Simulation summary

## rhombohedral EuY$_2$Cu$_2$Al$_7$ in R$\bar{3}$m
r2SCAN results
energy above hull: 0.0 meV/atom
cohesive energy: 4.12 eV/atom
states at Fermi level: 0.50 per eV per atom
unenhanced Sommerfeld coefficient: 14.2 mJ/(mol K²)
density: 4.78 g/cm³

## tetragonal Co$_2$Pt$_3$Cu in P4/mmm
r2SCAN results
energy above hull: 1 meV/atom
cohesive energy: 5.22 eV/atom
states at Fermi level: 0.66 per eV per atom
unenhanced Sommerfeld coefficient: 9.42 mJ/(mol K²)
density: 15.86 g/cm³
formation energy with spin-orbit coupling: -0.145 eV/atom

## orthorhombic Sr$_3$SnBi$_4$ in Pmn2$_1$
r2SCAN+rVV10 results
energy above hull: 103 meV/atom
cohesive energy: 3.12 eV/atom
states at Fermi level: 0.53 per eV per atom
unenhanced Sommerfeld coefficient: 9.92 mJ/(mol K²)
density: 7.56 g/cm³
formation energy with spin-orbit coupling: -0.700 eV/atom

## tetragonal SrLaMg$_2$Co in P4/mmm
r2SCAN results
energy above hull: 98 meV/atom
cohesive energy: 2.77 eV/atom
states at Fermi level: 0.52 per eV per atom
unenhanced Sommerfeld coefficient: 6.10 mJ/(mol K²)
density: 3.92 g/cm³

## cubic Sr$_{21}$In$_8$Pb$_7$ in Fm$\bar{3}$m
r2SCAN results
energy above hull: 6 meV/atom
cohesive energy: 2.78 eV/atom
states at Fermi level: 0.67 per eV per atom
unenhanced Sommerfeld coefficient: 56.5 mJ/(mol K²)
density: 5.16 g/cm³
formation energy with spin-orbit coupling: -0.671 eV/atom

## tetragonal As$_2$O$_5$
r2SCAN results
isochoric heat capacity (50 K): 12.6 J/(mol K)
isochoric heat capacity (100 K): 39.9 J/(mol K)
isochoric heat capacity (200 K): 88.2 J/(mol K)
isochoric heat capacity (298 K): 118.3 J/(mol K)
isochoric heat capacity (600 K): 154.7 J/(mol K)
isochoric heat capacity (1000 K): 166.6 J/(mol K)
experimental value: As2O5 (P212121): heat capacity = 116.5 J/(mol K) (298.15 K, evaluated table of thermochemical data)

## tetragonal La$_2$ScAg in P4mm
r2SCAN results
energy above hull: 38 meV/atom
cohesive energy: 3.79 eV/atom
states at Fermi level: 0.86 per eV per atom
unenhanced Sommerfeld coefficient: 8.12 mJ/(mol K²)
density: 6.20 g/cm³

## trigonal LaScZn$_2$Al$_2$ in P$\bar{3}$m1
r2SCAN results
energy above hull: 0.0 meV/atom
cohesive energy: 3.51 eV/atom
states at Fermi level: 0.53 per eV per atom
unenhanced Sommerfeld coefficient: 7.50 mJ/(mol K²)
density: 4.90 g/cm³

## Ba2CuTeO6 in P-1
r2SCAN results
vibrational entropy (50 K): 25 J/(mol K)
vibrational entropy (100 K): 77 J/(mol K)
vibrational entropy (200 K): 172 J/(mol K)
vibrational entropy (298 K): 246 J/(mol K)
vibrational entropy (600 K): 401 J/(mol K)
vibrational entropy (1000 K): 524 J/(mol K)

## monoclinic TaNi$_3$
r2SCAN results
energy above hull: 0.0 meV/atom
cohesive energy: 5.82 eV/atom
states at Fermi level: 0.43 per eV per atom
unenhanced Sommerfeld coefficient: 4.04 mJ/(mol K²)
density: 12.36 g/cm³
formation energy with spin-orbit coupling: -0.345 eV/atom

## AuIn$_2$ crystal
r2SCAN results
volume change on forming from the elements: 1.14 %
heat of formation: -90.3 kJ/mol
energy above competing phases: -57 kJ/mol

## rhombohedral RbPbCo$_2$Cl$_8$ in R$\bar{3}$
r2SCAN+U+rVV10 results
energy above hull: 99 meV/atom
states at Fermi level: 0.42 per eV per atom
unenhanced Sommerfeld coefficient: 11.9 mJ/(mol K²)
density: 3.58 g/cm³
formation energy with spin-orbit coupling: -1.165 eV/atom

## Ti$_2$InN MAX phase
r2SCAN results
energy above hull: 0.0 meV/atom
cohesive energy: 5.35 eV/atom
states at Fermi level: 0.54 per eV per atom
unenhanced Sommerfeld coefficient: 5.12 mJ/(mol K²)
density: 6.52 g/cm³
experimental value: density = 6.54 g/cm³ (theoretical density from lattice parameters)

## monoclinic NiCo$_2$Se$_4$ in C2/m
r2SCAN results
energy above hull: 53 meV/atom
cohesive energy: 3.77 eV/atom
states at Fermi level: 0.33 per eV per atom
unenhanced Sommerfeld coefficient: 5.46 mJ/(mol K²)
density: 7.00 g/cm³

## CoNi in Pmma, at 10 GPa
PBEsol+DMFT results
electronic heat capacity coefficient γ: 41.24 mJ/(mol K²)

## orthorhombic TlCrO$_3$ in Pnma
a learned potential, harmonic, at constant volume, without any electrons' part, on a structure that the potential relaxed and DFT didn't results
harmonic heat capacity at 298 K by a learned potential: 96.5 J/(mol K)